MgZnTe2 in P-4m2 by GGA-PBEsol => bulk modulus 43 GPa
CsCl-type YCu by MACE-MPA-0 (machine-learned potential) => bulk modulus 71 GPa [expt.: bulk modulus = 70.5 GPa (single crystal, from single-crystal elastic constants)]